formula  symmetry  theory  remark  ΔE$_f$ [eV per atom]  expt.
GaVO$_3$  R$\bar{3}$, #148  r²SCAN+U  -  -2.32  -
NaAgSe$_2$  C2/m, #12  r²SCAN+rVV10  -  -0.47  -
HfZr$_3$N  Cm, #8  r2SCAN  -  -0.80  -
Y$_6$PSe$_5$  C2/m, #12  r2SCAN  -  -2.04  -
YLuV2Se8  I-4  SevenNet-l3i5 (machine-learned potential)  -  -0.92  -
PbSe (lead selenide)  Cm, #8  r²SCAN+rVV10  -  -0.59  PbSe (Fm-3m): formation enthalpy = -102.9 kJ/mol (298 K)
K$_2$ScCrS$_4$  P2/m, #10  r2SCAN  -  -1.62  -
spinel zinc thioaluminate  -  r2SCAN  -  -1.21  -
PbSi$_6$C$_2$Ge$_5$  R3m, #160  MACE-MPA-0 (machine-learned potential)  -  0.33  -
LaAuRuO$_4$  Pmc2$_1$, #26  r2SCAN  -  -1.91  -
Y3Pt4Al2  C2/m  r2SCAN  -  -1.22  -
HfZr$_3$Ti$_2$N$_6$  P$\bar{3}$m1, #164  r²SCAN+SOC  -  -1.90  -
ScPt$_2$Ga  P4/mmm, #123  PET-OMAD-S (machine-learned potential)  -  -0.94  -
Laves phase CsBi2  Fd-3m  revPBE  -  -0.25  -
W$_2$NbSe$_4$Te$_2$  P3m1, #156  LDA  doubtful: it includes the strain energy of another functional's geometry  -0.49  -
Ta$_4$Nb$_2$C$_3$  P31m, #157  LDA  doubtful: it includes the strain energy of another functional's geometry  -0.63  -
Ni$_2$PdPtSi$_2$  P4mm, #99  r2SCAN  -  -0.66  -
SrSn$_2$I$_6$  C2/m, #12  r²SCAN+rVV10  -  -0.99  -
cupromolybdite (Cu$_3$Mo$_2$O$_9$)  -  r²SCAN+U  -  -1.44  -
Sb3GaN4  P3m1  r2SCAN  doubtful  0.46  -
YbCmSe3  Cmcm  r²SCAN+rVV10  -  -1.98  -
demicheleite-(I) (bismuth sulfoiodide)  -  r²SCAN+rVV10  -  -0.50  formation enthalpy = -121.2 kJ/mol (powder, 298 K, EMF with an ionic-liquid electrolyte)
FeTi$_3$S$_6$  R$\bar{3}$, #148  r2SCAN  -  -1.40  -
AgCd$_2$InS$_4$  I$\bar{4}$2m, #121  PBEsol  -  -0.54  -
Ba$_2$CePaO$_6$  Fm$\bar{3}$m, #225  r2SCAN  -  -3.51  -
OsSn  P2$_1$3, #198  r2SCAN  -  0.46  -
LiRhS$_2$  P$\bar{3}$m1, #164  r²SCANh  -  -1.04  -
Mn$_3$Pd$_2$PtNi$_6$  C2/m, #12  r2SCAN  -  -0.27  -
VMoN$_2$  P$\bar{3}$m1, #164  optB88-vdW  -  -0.94  -
Lu$_5$Pd$_2$Sb  I4/mcm, #140  r2SCAN  -  -0.81  -
CaHfN$_2$  I4$_1$/amd, #141  r2SCAN  -  -1.76  -
MgHg$_2$Te$_3$  Cc, #9  r²SCAN+rVV10  -  -0.44  -